{"formula": "calcium rhodium boride (CaRh2B2)", "sg": "#70", "case": "(111) surface plane", "xc": "r2SCAN+rVV10", "surface energy [J/m2]": 1.67}
{"formula": "Ba2Ag2C3S3", "sg": "R-3m", "xc": "r2SCAN+rVV10", "volume [Å³/atom]": 20.8}
{"formula": "RbTl3Te4", "sg": "C2", "xc": "r²SCAN", "volume [Å³/atom]": 36.1}
{"formula": "Pd5AgP", "sg": "P4/mmm", "xc": "r2SCAN+rVV10", "volume [Å³/atom]": 15.1}
{"formula": "ordered Ge0.75Si0.25O2", "sg": "#65", "xc": "HSE", "calculated band gap [eV]": 4.53}
{"formula": "brownmillerite-type FeMnCa2O5", "xc": "r2SCAN+U fit to orders", "magnon bandwidth by the fit to orders [meV]": 76, "Curie-Weiss temperature by the fit to orders [K]": -549, "magnon speed by the fit to orders [km/s]": 24.0, "mean-field Néel temperature by the fit to orders [K]": 592}
{"formula": "Ba3PCl3", "sg": "#221", "xc": "r²SCAN", "formation energy [eV/atom]": -2.35}
{"formula": "SnSiO3(SeO4)", "sg": "P1", "xc": "r2SCANh", "formation energy [eV/atom]": -1.59}
{"formula": "ZnPt(CN)4", "sg": "I-4m2", "xc": "r²SCAN", "density [g/cm³]": 3.33, "energy above competing phases [meV/atom]": 242, "cohesive energy [eV/atom]": 5.57}
{"formula": "Al2GaBO6", "sg": "#31", "xc": "r²SCAN", "volume [Å³/atom]": 8.7}
{"formula": "B1 potassium fluoride", "case": "(001) biaxial strain, ε = -1.5%", "xc": "GGA-PBEsol", "lowest optical phonon at the zone centre (negative if imaginary) [cm⁻¹]": 170.1}
{"formula": "KLiZnN12", "sg": "#23", "xc": "r²SCAN", "formation energy [eV/atom]": 0.10}
{"formula": "Zr2PTe2", "sg": "R-3m", "xc": "r2SCAN+rVV10", "share of sunlight that a flat surface absorbs [%]": 57, "plasmonic quality −ε1/ε2 at 633 nm": 0.00, "reflectance at 633 nm [%]": 39}
{"formula": "rubidium zirconium selenide (Rb4Zr3Se14)", "sg": "#15", "xc": "r2SCAN+rVV10", "net magnetic moment [μB/atom]": 0.00}
{"formula": "LaGeTaO6", "sg": "#149", "xc": "r2SCAN, of the electrons alone, at long wavelengths", "refractive index": 2.013, "birefringence": 0.121}
{"formula": "Rb2Ag2SiTe4", "sg": "P2/c", "xc": "r2SCAN+rVV10", "volume [Å³/atom]": 32.6}
{"formula": "caesium bromate", "sg": "#160", "xc": "HSE", "net magnetic moment [μB/atom]": 0.00}
{"formula": "NaN3", "sg": "R-3m", "case": "at 9 GPa", "xc": "GGA-PBEsol", "lattice constant a [Å]": 3.251, "lattice constant c [Å]": 15.24, "density [g/cm³]": 2.321, "mean distance to the nearest neighbour [Å]": 1.462, "shortest distance from N to its first shell of neighbours [Å]": 1.175, "longest distance from N to its first shell of neighbours [Å]": 1.175, "experiment": "NaN3 (F5_1, trigonal, R-3m) at ambient pressure: density = 1.846 g/cm³; NaN3 (β, R-3m) at ambient pressure: a = 3.646, c = 15.223 Å (single crystal, X-ray diffraction)"}
{"formula": "FeKOF2", "sg": "#8", "xc": "r2SCAN+U", "density [g/cm³]": 3.84, "energy above competing phases [meV/atom]": 55}
{"formula": "TiGa2", "sg": "P6/mmm", "xc": "PET-OMat-S (machine-learned potential)", "volume [Å³/atom]": 16.0}
{"formula": "lead monotelluride", "sg": "#221", "xc": "r2SCAN+rVV10, from the optical spectrum", "plasma energy of the free electrons [eV]": 4.39}
{"formula": "lithium lanthanum antimonide (Li3LaSb2)", "sg": "#164", "xc": "r²SCAN", "volume [Å³/atom]": 23.2}
{"formula": "Al5In2PAs6", "sg": "#1", "case": "V_As× (site 4 of 6), supercell size: 28 atoms", "xc": "GGA-PBE", "mean outward shift of the defect site's first shell of neighbours [Å]": -0.198, "largest shift of a host atom [Å]": 1.062}
{"formula": "intermetallic Na2Li3Hg2Bi5", "sg": "#107", "xc": "r2SCAN+rVV10", "formation energy [eV/atom]": -0.32}
{"formula": "yttrium palladium silicide (YPdSi)", "sg": "#62", "xc": "a learned potential, quasi-harmonic to first order, on a structure that the potential relaxed and DFT didn't", "mean linear thermal expansion at 300 K by a learned potential [10⁻⁶/K]": 10.5, "mean linear thermal expansion from 300 to 1000 K by a learned potential [10⁻⁶/K]": 10.9, "mean Grüneisen parameter at 300 K by a learned potential": 1.83, "thermal pressure coefficient at 300 K by a learned potential [MPa/K]": 3.83, "thermal expansion along a at 300 K by a learned potential [10⁻⁶/K]": 14.1, "thermal expansion along b at 300 K by a learned potential [10⁻⁶/K]": 7.4}
{"formula": "lead hafnium oxide", "sg": "#46", "xc": "r²SCAN", "formation energy [eV/atom]": -2.76}
{"formula": "potassium yttrium sulfide (KYS2)", "sg": "#166", "xc": "HSE06@PBE", "calculated band gap [eV]": 3.35, "experiment": "KYS2 (R-3m): band gap = 4.01 eV (doped, band edge in photoluminescence excitation)"}
{"formula": "thallium indium chloride (TlInCl2)", "sg": "#166", "xc": "a fit to the RPA's screening (on r2SCAN's bands)", "inverse range of the screening [Å⁻¹]": 1.14}
{"formula": "Σ5(310) Al boundary containing C and Mg solutes", "xc": "VASP (PBEsol)", "boundary energy [J/m²]": 0.169, "work of separation [J/m²]": 1.74, "boundary expansion [Å]": 1.32}
{"formula": "scandium indium aluminum oxide (ScInAl2O6)", "sg": "#146", "xc": "MACE-MPA-0 (machine-learned potential)", "transverse speed of sound in a polycrystal [km/s]": 4.333, "elastic Debye temperature [K]": 655.4}
{"formula": "sodium zinc niobium oxide (NaZnNbO4)", "sg": "#143", "xc": "r²SCAN", "net magnetic moment [μB/atom]": 0.00}
{"formula": "intermetallic Ti2RuAl", "sg": "#123", "xc": "GGA-PBE", "density of states within about 0.2 eV of the Fermi level [states/eV per atom]": 0.963, "mean Fermi velocity [10⁵ m/s]": 2.244}